{"compound": "RaMnO₂", "space_group": "Cmce", "method": "r2SCAN+U", "volume per atom [A^3/atom]": 18}
{"compound": "antifluorite K₂O", "experimental value": "volume = 22.22 Å³/atom (diffraction)", "method": "PET-OMat-S (machine-learned potential)", "volume per atom [A^3/atom]": 23}
{"compound": "Tl2Te3", "space_group": "C2/c", "experimental value": "Tl2Te3 (Cc): volume = 32.91 Å³/atom (diffraction)", "method": "r2SCAN+rVV10", "volume per atom [A^3/atom]": 33}
{"compound": "zinc-blende SiGe", "space_group": "F-43m", "system": "-0.8% biaxial strain in the (001) plane", "method": "DFT-r2SCAN", "volume per atom [A^3/atom]": 21}
{"compound": "Zr₂IrCu", "space_group": "Fm-3m", "method": "DFT-r2SCAN", "volume per atom [A^3/atom]": 18}
{"compound": "Nb₅Ge₂B", "space_group": "I4/mcm", "method": "DFT-r2SCAN", "volume per atom [A^3/atom]": 16}
{"compound": "K₃CoO₂", "space_group": "P4₂/mnm", "method": "DFT-PBE", "volume per atom [A^3/atom]": 22}
{"compound": "cuprite Cu₂O", "system": "+1.5% (001) biaxial strain", "experimental value": "unstrained Cu2O (Pn-3m): volume = 12.97 Å³/atom (diffraction)", "method": "rigid-ion Morse (force field)", "volume per atom [A^3/atom]": 13}
{"compound": "Sb₂PoTe₂", "space_group": "P-3m1", "method": "rev-vdW-DF2", "volume per atom [A^3/atom]": 34}
{"compound": "InAl₂N₃", "space_group": "P3m1", "method": "PET-OMAD-S (machine-learned potential)", "volume per atom [A^3/atom]": 12}
{"compound": "Ta2MoN3", "space_group": "R32", "method": "DFT-PBE", "volume per atom [A^3/atom]": 11}
{"compound": "InCl", "space_group": "Cmcm", "experimental value": "InCl (P213): volume = 29.56 Å³/atom (diffraction)", "method": "r2SCAN+rVV10", "volume per atom [A^3/atom]": 28}
{"compound": "NbAl2", "space_group": "P6/mmm", "method": "PET-MAD-S 1.6 (machine-learned potential)", "volume per atom [A^3/atom]": 16}
{"compound": "CsCl-type ScAl", "method": "DFT-r2SCAN", "volume per atom [A^3/atom]": 19}
{"compound": "Ta₃W₂Ir", "space_group": "P-3m1", "method": "DFT-r2SCAN", "volume per atom [A^3/atom]": 16}
{"compound": "MgAgAs-type TiPtGe", "method": "DFT (LDA)", "volume per atom [A^3/atom]": 17}
{"compound": "LiBa₂IrO₆", "space_group": "Fm-3m", "method": "DFT-r2SCAN", "volume per atom [A^3/atom]": 13}
{"compound": "ThTe2Se", "space_group": "Cmcm", "method": "r2SCAN+rVV10", "volume per atom [A^3/atom]": 29}
{"compound": "LuPt₂", "space_group": "P6₃/mmc", "method": "DFT-PBE", "volume per atom [A^3/atom]": 18}
{"compound": "Sr₂(SO₄)₂·H₂O", "space_group": "P3₁21", "method": "r2SCAN+rVV10", "volume per atom [A^3/atom]": 13}
{"compound": "Sr₂(BH₄)₃Cl", "space_group": "Cmcm", "method": "DFT-r2SCAN", "volume per atom [A^3/atom]": 12}
{"compound": "Rb₅CuO₂S", "space_group": "P4/mmm", "method": "r2SCAN+rVV10", "volume per atom [A^3/atom]": 30}
{"compound": "RhBr2Cl", "space_group": "Fddd", "method": "r2SCAN+rVV10", "volume per atom [A^3/atom]": 25}
{"compound": "tetragonal PdO", "experimental value": "volume = 12.23 Å³/atom (diffraction)", "method": "DFT-r2SCAN", "volume per atom [A^3/atom]": 13}
{"compound": "åkermanite (Ca₂MgSi₂O₇)", "experimental value": "volume = 12.81 Å³/atom (diffraction)", "method": "DFT-r2SCAN", "volume per atom [A^3/atom]": 13}
{"compound": "ZnWN₂", "space_group": "P6₃/mmc", "method": "DFT-r2SCAN", "volume per atom [A^3/atom]": 10}
{"compound": "RuCoNiAl3", "space_group": "P4mm", "method": "PET-OMAD-S (machine-learned potential)", "volume per atom [A^3/atom]": 12}
{"compound": "Zr₁₀Sb₆I", "space_group": "P-31m", "method": "r2SCAN+rVV10", "volume per atom [A^3/atom]": 22}
{"compound": "Na₂ThSnSe₄", "space_group": "P2/m", "method": "r2SCAN+rVV10", "volume per atom [A^3/atom]": 27}
{"compound": "CaPbF₆", "space_group": "Fm-3m", "method": "PET-MAD-S 1.6 (machine-learned potential)", "volume per atom [A^3/atom]": 20}
{"compound": "sphalerite-type CdSe", "experimental value": "CdSe (P63mc): volume = 28.05 Å³/atom (diffraction)", "method": "Stillinger-Weber (force field)", "volume per atom [A^3/atom]": 28}
{"compound": "ZrTaNb2N4", "space_group": "P-6m2", "method": "DFT-r2SCAN", "volume per atom [A^3/atom]": 11}